DFT results

Task: estimate the r²SCAN result for C15 CaNi2.
Answer: isochoric heat capacity (50 K) 16.8 J/(mol K), isochoric heat capacity (100 K) 46.2 J/(mol K), isochoric heat capacity (200 K) 65.7 J/(mol K), isochoric heat capacity (298 K) 70.5 J/(mol K), isochoric heat capacity (600 K) 73.8 J/(mol K) and isochoric heat capacity (1000 K) 74.4 J/(mol K)

Task: estimate the r²SCAN result for BaNi2Ge [Pmmn, orthorhombic].
Answer: isochoric heat capacity (50 K) 36.8 J/(mol K), isochoric heat capacity (100 K) 68.8 J/(mol K), isochoric heat capacity (200 K) 89.6 J/(mol K), isochoric heat capacity (298 K) 94.8 J/(mol K), isochoric heat capacity (600 K) 98.4 J/(mol K) and isochoric heat capacity (1000 K) 99.2 J/(mol K)

Q: What does r²SCAN give for Cu2MgO4 [I4_1/amd, tetragonal]?
A: The isochoric heat capacity (50 K) is 17.5 J/(mol K), the isochoric heat capacity (100 K) is 48.3 J/(mol K), the isochoric heat capacity (200 K) is 97.3 J/(mol K), the isochoric heat capacity (298 K) is 127.4 J/(mol K), the isochoric heat capacity (600 K) is 159.6 J/(mol K) and the isochoric heat capacity (1000 K) is 168.7 J/(mol K).

Q: What does r²SCAN+rVV10 give for RbGeBr3 [Pna2_1, orthorhombic]?
A: The isochoric heat capacity (50 K) is 78.5 J/(mol K), the isochoric heat capacity (100 K) is 106.5 J/(mol K), the isochoric heat capacity (200 K) is 119.5 J/(mol K), the isochoric heat capacity (298 K) is 122.0 J/(mol K), the isochoric heat capacity (600 K) is 124.0 J/(mol K) and the isochoric heat capacity (1000 K) is 124.5 J/(mol K).

Task: estimate the r²SCAN result for GaP3O9 [P2_1/c, monoclinic].
Answer: isochoric heat capacity (50 K) 26 J/(mol K), isochoric heat capacity (100 K) 73 J/(mol K), isochoric heat capacity (200 K) 150 J/(mol K), isochoric heat capacity (298 K) 198 J/(mol K), isochoric heat capacity (600 K) 272 J/(mol K) and isochoric heat capacity (1000 K) 302 J/(mol K)

Q: What does r²SCAN give for La2(SO4)3 [R-3c]?
A: The isochoric heat capacity (50 K) is 97 J/(mol K), the isochoric heat capacity (100 K) is 158 J/(mol K), the isochoric heat capacity (200 K) is 230 J/(mol K), the isochoric heat capacity (298 K) is 280 J/(mol K), the isochoric heat capacity (600 K) is 364 J/(mol K) and the isochoric heat capacity (1000 K) is 398 J/(mol K).
In experiments on La2(SO4)3 (C2/c), the heat capacity is 66.9 cal/(mol K) (273 to 373 K).

Q: What does r²SCAN give for Ca5ZnO6 [C2/m]?
A: The isochoric heat capacity (50 K) is 35 J/(mol K), the isochoric heat capacity (100 K) is 107 J/(mol K), the isochoric heat capacity (200 K) is 210 J/(mol K), the isochoric heat capacity (298 K) is 252 J/(mol K), the isochoric heat capacity (600 K) is 286 J/(mol K) and the isochoric heat capacity (1000 K) is 294 J/(mol K).

Task: estimate the r²SCAN result for Dy2Zn(SO4)2(TeO3)2 [P-1, triclinic].
Answer: isochoric heat capacity (50 K) 78 J/(mol K), isochoric heat capacity (100 K) 181 J/(mol K), isochoric heat capacity (200 K) 300 J/(mol K), isochoric heat capacity (298 K) 372 J/(mol K), isochoric heat capacity (600 K) 466 J/(mol K) and isochoric heat capacity (1000 K) 500 J/(mol K)

Q: What does r²SCAN+U give for MgV(CO3)2 [R-3]?
A: The isochoric heat capacity (50 K) is 11 J/(mol K), the isochoric heat capacity (100 K) is 52 J/(mol K), the isochoric heat capacity (200 K) is 114 J/(mol K), the isochoric heat capacity (298 K) is 149 J/(mol K), the isochoric heat capacity (600 K) is 204 J/(mol K) and the isochoric heat capacity (1000 K) is 229 J/(mol K).

Task: estimate the r²SCAN result for AgTeO3 [P2_1/m, monoclinic].
Answer: isochoric heat capacity (50 K) 29.5 J/(mol K), isochoric heat capacity (100 K) 53.0 J/(mol K), isochoric heat capacity (200 K) 84.0 J/(mol K), isochoric heat capacity (298 K) 100.0 J/(mol K), isochoric heat capacity (600 K) 117.0 J/(mol K) and isochoric heat capacity (1000 K) 122.0 J/(mol K)

Task: estimate the r²SCAN result for Hf6Ni16Si7 [Fm-3m].
Answer: isochoric heat capacity (50 K) 119 J/(mol K), isochoric heat capacity (100 K) 357 J/(mol K), isochoric heat capacity (200 K) 577 J/(mol K), isochoric heat capacity (298 K) 650 J/(mol K), isochoric heat capacity (600 K) 705 J/(mol K) and isochoric heat capacity (1000 K) 716 J/(mol K)

Q: What does r²SCAN+U give for Ni2TiO4 [Fd-3m, cubic]?
A: The isochoric heat capacity (50 K) is 11.2 J/(mol K), the isochoric heat capacity (100 K) is 46.2 J/(mol K), the isochoric heat capacity (200 K) is 103.6 J/(mol K), the isochoric heat capacity (298 K) is 133.0 J/(mol K), the isochoric heat capacity (600 K) is 161.7 J/(mol K) and the isochoric heat capacity (1000 K) is 169.4 J/(mol K).

Q: What does r²SCAN+U give for Sr3CuFe2O8 [Pmm2]?
A: The isochoric heat capacity (50 K) is 49 J/(mol K), the isochoric heat capacity (100 K) is 139 J/(mol K), the isochoric heat capacity (200 K) is 246 J/(mol K), the isochoric heat capacity (298 K) is 293 J/(mol K), the isochoric heat capacity (600 K) is 333 J/(mol K) and the isochoric heat capacity (1000 K) is 343 J/(mol K).

Task: estimate the r²SCAN result for CaAg2S2 [P-3m1, trigonal].
Answer: isochoric heat capacity (50 K) 48.0 J/(mol K), isochoric heat capacity (100 K) 85.5 J/(mol K), isochoric heat capacity (200 K) 111.5 J/(mol K), isochoric heat capacity (298 K) 118.5 J/(mol K), isochoric heat capacity (600 K) 123.0 J/(mol K) and isochoric heat capacity (1000 K) 124.0 J/(mol K)

Q: What does r²SCAN+U give for EuFeTeO6 [P-31c]?
A: The isochoric heat capacity (50 K) is 27.0 J/(mol K), the isochoric heat capacity (100 K) is 68.4 J/(mol K), the isochoric heat capacity (200 K) is 134.1 J/(mol K), the isochoric heat capacity (298 K) is 170.1 J/(mol K), the isochoric heat capacity (600 K) is 207.9 J/(mol K) and the isochoric heat capacity (1000 K) is 217.8 J/(mol K).

Q: What does r²SCAN give for RbZn2(BO3)Cl2 [R32]?
A: The isochoric heat capacity (50 K) is 62.1 J/(mol K), the isochoric heat capacity (100 K) is 108.9 J/(mol K), the isochoric heat capacity (200 K) is 152.1 J/(mol K), the isochoric heat capacity (298 K) is 173.7 J/(mol K), the isochoric heat capacity (600 K) is 203.4 J/(mol K) and the isochoric heat capacity (1000 K) is 216.0 J/(mol K).

Task: estimate the r²SCAN+rVV10 result for C4H6ClN3Zn [P21/c].
Answer: isochoric heat capacity (50 K) 39 J/(mol K), isochoric heat capacity (100 K) 81 J/(mol K), isochoric heat capacity (200 K) 129 J/(mol K), isochoric heat capacity (298 K) 160 J/(mol K), isochoric heat capacity (600 K) 240 J/(mol K) and isochoric heat capacity (1000 K) 297 J/(mol K)

Q: What does r²SCAN give for Rb2TiTeO6 [R3, rhombohedral]?
A: The isochoric heat capacity (50 K) is 46 J/(mol K), the isochoric heat capacity (100 K) is 93 J/(mol K), the isochoric heat capacity (200 K) is 157 J/(mol K), the isochoric heat capacity (298 K) is 193 J/(mol K), the isochoric heat capacity (600 K) is 232 J/(mol K) and the isochoric heat capacity (1000 K) is 243 J/(mol K).

Task: estimate the r²SCAN+U result for Na2Co(SeO4)2·2H2O [P-1].
Answer: isochoric heat capacity (50 K) 61 J/(mol K), isochoric heat capacity (100 K) 144 J/(mol K), isochoric heat capacity (200 K) 247 J/(mol K), isochoric heat capacity (298 K) 306 J/(mol K), isochoric heat capacity (600 K) 388 J/(mol K) and isochoric heat capacity (1000 K) 424 J/(mol K)

Task: estimate the r²SCAN result for La2Cu2O5 [P42/m].
Answer: isochoric heat capacity (50 K) 32.4 J/(mol K), isochoric heat capacity (100 K) 85.5 J/(mol K), isochoric heat capacity (200 K) 156.6 J/(mol K), isochoric heat capacity (298 K) 188.1 J/(mol K), isochoric heat capacity (600 K) 214.2 J/(mol K) and isochoric heat capacity (1000 K) 220.5 J/(mol K)

Task: estimate the r²SCAN result for PrFeGe3 [I4mm, tetragonal].
Answer: isochoric heat capacity (50 K) 42.0 J/(mol K), isochoric heat capacity (100 K) 83.5 J/(mol K), isochoric heat capacity (200 K) 110.5 J/(mol K), isochoric heat capacity (298 K) 118.0 J/(mol K), isochoric heat capacity (600 K) 123.0 J/(mol K) and isochoric heat capacity (1000 K) 124.0 J/(mol K)

Q: What does r²SCAN give for HP-Bi2O3?
A: The isochoric heat capacity (50 K) is 34.0 J/(mol K), the isochoric heat capacity (100 K) is 61.5 J/(mol K), the isochoric heat capacity (200 K) is 93.0 J/(mol K), the isochoric heat capacity (298 K) is 107.0 J/(mol K), the isochoric heat capacity (600 K) is 119.5 J/(mol K) and the isochoric heat capacity (1000 K) is 123.0 J/(mol K).
As measured, Bi2O3 (P21/c) has a heat capacity of 114 J/(mol K) (298.15 K, evaluated compilation).

Task: estimate the r²SCAN+U result for Ca3Mn2Si3O12 [I41/a].
Answer: isochoric heat capacity (50 K) 26 J/(mol K), isochoric heat capacity (100 K) 112 J/(mol K), isochoric heat capacity (200 K) 260 J/(mol K), isochoric heat capacity (298 K) 346 J/(mol K), isochoric heat capacity (600 K) 446 J/(mol K) and isochoric heat capacity (1000 K) 478 J/(mol K)

Q: What does r²SCAN+rVV10 give for Ag2SnSe2S [Cmc21]?
A: The isochoric heat capacity (50 K) is 68.4 J/(mol K), the isochoric heat capacity (100 K) is 108.0 J/(mol K), the isochoric heat capacity (200 K) is 135.6 J/(mol K), the isochoric heat capacity (298 K) is 142.8 J/(mol K), the isochoric heat capacity (600 K) is 147.6 J/(mol K) and the isochoric heat capacity (1000 K) is 148.8 J/(mol K).

Q: What does r²SCAN give for Sm4Si2O7S3 [I41/amd]?
A: The isochoric heat capacity (50 K) is 62 J/(mol K), the isochoric heat capacity (100 K) is 150 J/(mol K), the isochoric heat capacity (200 K) is 253 J/(mol K), the isochoric heat capacity (298 K) is 304 J/(mol K), the isochoric heat capacity (600 K) is 365 J/(mol K) and the isochoric heat capacity (1000 K) is 386 J/(mol K).

Q: What does r²SCAN give for Ba2Gd2Si4O13 [C2/c]?
A: The isochoric heat capacity (50 K) is 69 J/(mol K), the isochoric heat capacity (100 K) is 164 J/(mol K), the isochoric heat capacity (200 K) is 290 J/(mol K), the isochoric heat capacity (298 K) is 365 J/(mol K), the isochoric heat capacity (600 K) is 464 J/(mol K) and the isochoric heat capacity (1000 K) is 500 J/(mol K).

Task: estimate the r²SCAN+rVV10 result for InAl3Te4 [P63mc].
Answer: isochoric heat capacity (50 K) 78.4 J/(mol K), isochoric heat capacity (100 K) 128.8 J/(mol K), isochoric heat capacity (200 K) 172.0 J/(mol K), isochoric heat capacity (298 K) 185.6 J/(mol K), isochoric heat capacity (600 K) 196.0 J/(mol K) and isochoric heat capacity (1000 K) 198.4 J/(mol K)

Task: estimate the r²SCAN+rVV10 result for K2ReI6 [P21/c].
Answer: isochoric heat capacity (50 K) 138.6 J/(mol K), isochoric heat capacity (100 K) 193.5 J/(mol K), isochoric heat capacity (200 K) 216.0 J/(mol K), isochoric heat capacity (298 K) 220.5 J/(mol K), isochoric heat capacity (600 K) 223.2 J/(mol K) and isochoric heat capacity (1000 K) 224.1 J/(mol K)

Task: estimate the r²SCAN result for Cu2MnHfS4 [I-42m, tetragonal].
Answer: isochoric heat capacity (50 K) 64.0 J/(mol K), isochoric heat capacity (100 K) 113.6 J/(mol K), isochoric heat capacity (200 K) 164.8 J/(mol K), isochoric heat capacity (298 K) 181.6 J/(mol K), isochoric heat capacity (600 K) 195.2 J/(mol K) and isochoric heat capacity (1000 K) 197.6 J/(mol K)

Q: What does r²SCAN+rVV10 give for ordered SrSe0.25S0.75 [C2/m, monoclinic]?
A: The isochoric heat capacity (50 K) is 15.6 J/(mol K), the isochoric heat capacity (100 K) is 33.8 J/(mol K), the isochoric heat capacity (200 K) is 44.8 J/(mol K), the isochoric heat capacity (298 K) is 47.4 J/(mol K), the isochoric heat capacity (600 K) is 49.2 J/(mol K) and the isochoric heat capacity (1000 K) is 49.6 J/(mol K).

Task: estimate the r²SCAN result for PrBS3 [Pna2_1, orthorhombic].
Answer: isochoric heat capacity (50 K) 26.5 J/(mol K), isochoric heat capacity (100 K) 58.5 J/(mol K), isochoric heat capacity (200 K) 88.5 J/(mol K), isochoric heat capacity (298 K) 102.0 J/(mol K), isochoric heat capacity (600 K) 117.0 J/(mol K) and isochoric heat capacity (1000 K) 121.5 J/(mol K)

Q: What does r²SCAN give for BiMgIrO6 [P-31c, trigonal]?
A: The isochoric heat capacity (50 K) is 26.1 J/(mol K), the isochoric heat capacity (100 K) is 65.7 J/(mol K), the isochoric heat capacity (200 K) is 135.0 J/(mol K), the isochoric heat capacity (298 K) is 171.9 J/(mol K), the isochoric heat capacity (600 K) is 208.8 J/(mol K) and the isochoric heat capacity (1000 K) is 218.7 J/(mol K).